Compound & Space group & System & Method & Remark & Result & observed \\
\hline
tetragonal Sm5Ir3 intermetallic & P4/ncc, #130 & - & DFT (r2SCAN) & - & states at the Fermi level 0.66 per eV per atom & - \\
cubic Cs2ScAgF6 (cesium scandium silver fluoride) & Fm-3m, #225 & - & r2SCAN+rVV10 & - & electron effective mass 0.61 electron masses & - \\
rhombohedral Sc3N2 (scandium nitride) & R-3m, #166 & - & DFT (r2SCAN) & - & shear modulus 58.8 GPa; Young's modulus 152 GPa & - \\
cubic calcium scandate & Fd-3m, #227 & - & DFT (r2SCAN) & - & lowest optical phonon at the zone centre (negative if imaginary) 158.0 cm⁻¹; mean lattice thermal conductivity at 300 K 13.76 W/(m K); mean lattice thermal conductivity at 300 K with a single isotope of each element 13.81 W/(m K) & - \\
rock-salt scandium nitride & Fm-3m, #225 & +3% biaxial strain in the (110) plane, other dimensions held & optB88-vdW & - & lowest optical phonon at the zone centre (negative if imaginary) 191.2 cm⁻¹ & - \\
orthorhombic MnCu14Au intermetallic & Amm2, #38 & - & DFT (r2SCAN) & - & states at the Fermi level 0.30 per eV per atom & - \\
hexagonal ordered MoTe1.5Se0.5 & P-6m2, #187 & - & r2SCAN+rVV10 & - & mean Bader charge (Mo) 0.77 e; mean Bader charge (Te) -0.32 e; mean Bader charge (Se) -0.57 e & - \\
orthorhombic LaGaSb2 (lanthanum gallium antimonide) & C222_1, #20 & - & hybrid DFT (HSE06) & - & calculated band gap 0.00 eV & - \\
Fe3MoO6 & R-3 & - & hybrid DFT (HSE06) & the magnetic order is undecided & magnetic moment 1.20 μB per atom & - \\
cubic Ti3FeN (titanium iron nitride) & Pm-3m, #221 & double counting: fixed, bands: r2scan, kelvin: 600 & r2SCAN+DMFT at 600 K with a fixed double counting & - & magnetic ions' share of the states at the poorer edge of the gap by DMFT, taken as 0 if there is no gap or a wide band sets it 0.00 % & - \\
orthorhombic LaYCu2 intermetallic & Amm2, #38 & - & DFT (r2SCAN) & - & reflectance (450 nm) 45 %; reflectance (550 nm) 52 %; reflectance (633 nm) 61 %; reflectance (650 nm) 62 % & - \\
tetragonal NpCuAs2 (neptunium copper arsenide) & P4/nmm, #129 & - & DFT (r2SCAN) & - & states at the Fermi level 0.33 per eV per atom & - \\
Mg2AgIn & P4/mmm & - & DFT (r2SCAN) & - & resistivity times mean free path along worst axis 10.7 ×10⁻¹⁶ Ω m² & - \\
cubic CSi7 & P-43m, #215 & at 300 K & DFT (r2SCAN) & - & median free path (heat carriers) 250 nm; median speed (heat carriers) 4.7 km/s; median lifetime (heat carriers) 45 ps & - \\
tetragonal Ca4Bi2Te (calcium bismuth telluride) & I-42d, #122 & - & r2SCAN+rVV10 & - & electron density of states mass 5.2 m_e; effective density of conduction states at 300 K 3e+20 per cm³; distance to the next conduction band 0.00 eV; hole mass 0.41 m_e; hole density of states mass 0.65 m_e; effective density of valence states at 300 K 1.3e+19 per cm³ & - \\
monoclinic InGa2As3 (indium gallium arsenide) & Cc, #9 & antisite gallium on the indium sublattice, in the growth that favours it most & r2SCAN+rVV10 with HSE06 band edges & - & formation energy with Fermi level in mid gap 0.03 eV & - \\
orthorhombic ordered Ba0.5Sr0.5Pb2O3 & Amm2, #38 & - & hybrid DFT (HSE06) & - & volume 21.4 Å³ per atom & - \\
Hg0.375Mg0.625S0.875Se0.125/Hg0.125Cd0.875S0.4375Se0.5625 on InP(001) & - & - & HSE06 + SOC & - & electron barrier from the first layer into the second -0.418 eV; hole barrier from the first layer into the second -0.418 eV; calculated first layer's gap 2.186 eV; calculated second layer's gap 1.350 eV & - \\
Ba2CaGa2As4 & C2/m & - & r2SCAN + SOC & The undoped crystal's own electrons and holes change the coefficient by 10 μV/K or more up to 10¹⁸ per cm³ at 300 K, up to 10²⁰ at 600 K and up to 10²⁰ at 900 K, and the second set's often at heavier doping and lower temperature too. Those values, of which some even have their sign reversed, hang on the gap, and on giving electrons and holes the same relaxation time. r2SCAN usually makes a gap too narrow. HSE06 gives these bands a gap of 0.52 eV & undoped conductivity over relaxation time (300 K) 0.054 ×10¹⁸ per Ω m s; undoped conductivity over relaxation time (600 K) 1.2 ×10¹⁸ per Ω m s; undoped conductivity over relaxation time (900 K) 4.3 ×10¹⁸ per Ω m s & - \\
Cu2Ga2TeS3 & C2 & at 300 K & DFT (r2SCAN) & - & frequency below which heat is carried (50%) 36 cm-1; frequency below which heat is carried (90%) 61 cm-1 & - \\
monoclinic AsHg3I3 & Pm, #6 & - & hybrid DFT (HSE06) & - & calculated smallest direct gap 1.016 eV; hole mass (harmonic mean over directions) 0.165 m_e & - \\
rhombohedral Y2B (yttrium boride) & R-3m, #166 & - & mBEEF & - & volume 27.2 Å³ per atom & - \\
ThHTeBr & R3m & - & hybrid DFT (HSE06) & - & calculated least direct gap 2.80 eV; calculated band gap with spin-orbit coupling 2.31 eV; calculated least direct gap with spin-orbit coupling 2.57 eV & - \\
C12H18CdN10O10P2 & P-1 & - & r2SCAN+rVV10 & - & field gradient Vzz (Cd) -4.39 ×10²¹ V/m²; field gradient's asymmetry (Cd) 0.41; field gradient Vzz (P) -4.45 ×10²¹ V/m²; field gradient's asymmetry (P) 0.45 & - \\
orthorhombic CrGeO5Y & Pbam, #55 & - & hybrid DFT (HSE06) & - & calculated band gap 4.78 eV & - \\
monoclinic SSc4Se2Zn & P2/m, #10 & - & DFT (r2SCAN) & - & plasma frequency 2.78 eV; rms Fermi velocity 4.12 ×10⁵ m/s; resistivity times mean free path 27.5 ×10⁻¹⁶ Ω m²; lowest plasma frequency 2.47 eV; highest plasma frequency 2.97 eV; resistivity times mean free path along best axis 24.5 ×10⁻¹⁶ Ω m² & - \\
film of Ga2AsP(001) [zincblende (100)] on CuBr(100), fit 2 & - & - & r2SCAN+rVV10 & - & work of separation 1.32 J/m²; shortest distance across 2.19 Å; interface dipole 0.42 eV & - \\
rhombohedral Ba3Y4O9 (barium yttrium oxide) & R3, #146 & - & hybrid DFT (HSE06) & - & calculated least direct gap 5.18 eV; density 5.59 g/cm³; energy above competing phases 7 meV/atom & band gap = 5.59 eV (powder, diffuse reflectance) \\
perovskite gadolinium chromite & - & - & r2SCAN+U & - & mean on site force constant (Gd) 214 N/m; mean on site force constant (Cr) 369 N/m; mean on site force constant (O) 201 N/m & - \\
trigonal BeCd2SSe2 & P3m1, #156 & - & PET-MAD-S 1.6 (machine-learned potential) & - & volume 19.2 Å³ per atom & - \\
tetragonal CGa2Y4 & I4/mmm, #139 & - & vdW-DF-cx & - & volume 23.5 Å³ per atom & - \\
rhombohedral Al6C3N2 & R-3m, #166 & - & a fit to the RPA's screening (on r2SCAN's bands) & - & inverse range of the screening 1.35 Å⁻¹ & - \\